Simulation summary

When TiLa3Sb5 [P63/mcm, hexagonal] is calculated with r2SCAN+rVV10, the volume is 27.6 Å^3/atom.

When ZnLiHB2O5 [P1, triclinic] is calculated with HSE06, the formation energy per atom is -2.10 eV/atom.

We ran PET-OMat-S (machine-learned potential) on MoHfNa2O6 [R3, rhombohedral] (+0.5% uniaxial strain along [1-100]) and found that its elastic strain energy is 0.062 meV atom⁻¹ and its axial stress under uniaxial loading (tensile positive) is 0.968 GPa.

We ran r²SCAN on PbInTi6 [P4/mmm, tetragonal] and found that its bulk modulus K is 105 GPa.

When cubic scandium(III) nitride (+2.4% uniaxial strain along [110], other dimensions held) is calculated with WC, the theoretical bandgap is 0.00 eV. When unstrained ScN (Fm-3m) is measured, the band gap is 0.9 eV.

When ThTeSe [Pnma, orthorhombic] is calculated with r2SCAN+rVV10, the theoretical EP at the smallest direct gap is 0.00 eV.

We ran PBEsol, harmonic on zabuyelite (dilithium carbonate) [C2/c, monoclinic] and found that its lowest Γ-point optical phonon frequency (PBEsol, negative if imaginary) is 84 cm⁻¹, its ω_max(Γ) (PBEsol, no NAC) is 1484 cm⁻¹, its min ωph(q) over cell-doubling q (PBEsol, < 0 if imaginary) is 65 cm⁻¹, its largest imaginary phonon frequency from PBEsol (shown as negative, 0 if none) is 0 cm⁻¹, its highest phonon frequency calculated with PBEsol is 1609 cm⁻¹ and its centroid of the PBEsol phonon density of states is 554 cm⁻¹. When Li2CO3 (C2/c) is measured, the highest zone-centre phonon is 1468 cm⁻¹ (powder, ATR infrared spectroscopy).

We ran PBEsol on L12 Pd3Lu (remark: doubtful) and found that its DOS within ~0.2 eV of EF is 0.599 states/eV per atom.

When Cu2IBr [P4/nmm, tetragonal] is calculated with r2SCAN+rVV10, the theoretical density is 5.85 g/cm^3 and the atomization energy per atom is 3.03 eV/atom.

When CrFeCl4 [P21212, orthorhombic] is calculated with r2SCAN+U+rVV10, the largest site-resolved magnetic moment is 3.57 Bohr magnetons, the magnetic polarization J is 0.00 T and the energy gain of the FM state over the most stable alternative spin configuration is -28 meV per magnetic atom.

When zinc-blende SrO [F-43m] is calculated with PBE, the theoretical density is 3.89 g/cm^3, the energy relative to competing phases is 144 meV atom⁻¹ and the atomization energy per atom is 4.94 eV/atom. In experiments on SrO (Fm-3m), the density is 5.04 g/cm³ and the cohesive energy is 239.8 kcal/mol, or 5.199 eV per atom.

When Mo4AgO6F14 [P-1, triclinic] is calculated with r²SCAN, the formation energy per atom is -2.39 eV/atom.

When an isolated sheet of BiSbSe2Te [R3m, rhombohedral] (3 layers) is calculated with PBE+D3(BJ), the cleaving energy is 0.43 J m-2.

When CaPoO3 [R3c, rhombohedral] is calculated with HSE06, the net magnetic moment μ is 0.00 μ_B/atom.

When W2Ba3O8 [R-3m, rhombohedral] is calculated with PBE (remark: doubtful), the DOS within ~0.4 eV of EF is 0.596 states/eV per atom.

We ran r²SCAN on LuCuS2 [P3m1] and found that its theoretical lowest direct bandgap is 2.300 eV.

When an isolated sheet of BiSb3Te6 [Pm, monoclinic] (1 layer) is calculated with MACE-MPA-0+D3(BJ) (machine-learned potential), the cleaving energy is 0.50 J m-2.

We ran PBEsol on lanthanum monotelluride (LaTe) [P63/mmc, hexagonal] and found that its second-order elastic constant C33 is 100.3 GPa, its second-order elastic constant C44 is 50.00 GPa, its Voigt-Reuss-Hill Poisson ratio ν_VRH is 0.310, its longitudinal sound velocity vl (polycrystalline) is 3.736 km s⁻¹, its transverse sound velocity vt of the polycrystalline aggregate is 1.961 km s⁻¹ and its Debye temperature derived from elastic moduli is 203.0 K. Experiment gives LaTe (Fm-3m) a Debye temperature of 175 K (calorimetric, low-temperature specific heat).

When Sn3Li2O7 [C2/m, monoclinic] is calculated with DD-r2SCANH with spin-orbit coupling, the Eg^dir − Eg (DD-r2SCANH) is 0.05 eV.

We ran r2SCAN+rVV10 with independent particles and HSE06's gap, at long wavelengths on K2Au2SnS4 [P-1] and found that its Δn(ω→0) in the IPA is 0.145 and its n(0) (IPA) is 2.25.

When VLaSe3 [Cmcm, orthorhombic] is calculated with PBE, the theoretical density is 6.12 g/cm^3, the energy relative to competing phases is 189 meV atom⁻¹, the atomization energy per atom is 4.69 eV/atom and the N(EF) is 0.64 per eV per atom.

When Na2BaPb [Pmmn] is calculated with HSE06, the theoretical bandgap is 0.00 eV.

When h-BN [P63/mmc] is calculated with HSE06, the theoretical bandgap is 5.54 eV. In the lab, BN (P63/mmc) shows a band gap of 6.4 eV (hexagonal, approximate).

When Y2CuAl3 [P3m1] is calculated with PBEsol, the ρ(300 K) is 42.5 μΩ-cm.

We ran r²SCAN on Fe5Ge2Te2 [P-3m1, trigonal] and found that its theoretical density is 7.10 g/cm^3, its energy relative to competing phases is 60 meV atom⁻¹, its atomization energy per atom is 3.99 eV/atom and its N(EF) is 0.40 per eV per atom.

When RbYTe2 [P63/mmc] is calculated with r²SCAN, the formation energy per atom is -1.66 eV/atom.

We ran r²SCAN on LiIr2Ge [Fm-3m] and found that its energy relative to competing phases is -47 meV atom⁻¹ and its N(EF) is 0.21 per eV per atom.

We ran LAK on hexagonal La2O3 [P-3m1] (-2.4% uniaxial strain along [0001]) and found that its elastic strain energy is 3.112 meV atom⁻¹ and its axial stress under uniaxial loading (tensile positive) is -2.134 GPa.

When Mn2LiCsAs2 [P4/nmm, tetragonal] is calculated with r2SCAN+rVV10, the theoretical density is 4.81 g/cm^3, the energy relative to competing phases is -16 meV atom⁻¹ and the atomization energy per atom is 3.25 eV/atom.

When Ni4O5 [C2/m] is calculated with PBE+U, the theoretical density is 5.53 g/cm^3 and the N(EF) is 0.30 per eV per atom.

When AlB2N3 [I-4m2, tetragonal] (+1.6% biaxial strain in the (001) plane) is calculated with GW (G0W0 from PBE), the theoretical lowest direct bandgap is 4.983 eV.

We ran r²SCAN on Ga3Fe6As [P-6m2, hexagonal] and found that its theoretical density is 7.27 g/cm^3, its energy relative to competing phases is 174 meV atom⁻¹, its atomization energy per atom is 3.96 eV/atom and its N(EF) is 0.52 per eV per atom.